At the r2SCAN+rVV10 level, LiRaI3 (lithium radium iodide) [Cmcm] shows a formation enthalpy of -1.77 eV/atom. At the PBE level, AgPdF6 (silver palladium fluoride) [P-1] shows a formation enthalpy of -1.23 eV/atom. At the vdW-DF-cx level, TiZrO4 (titanium zirconium oxide) [P-4m2] shows a formation enthalpy of -3.41 eV/atom. As measured, TiZrO4 (alloy, Pbcn) has a formation enthalpy of -2024 kJ/mol (298 K, oxide-melt solution calorimetry). According to LAK, Pb3Sn2S5 [C2/m] (remark: doubtful: it includes the strain energy of another functional's geometry) has a formation enthalpy of -0.58 eV/atom.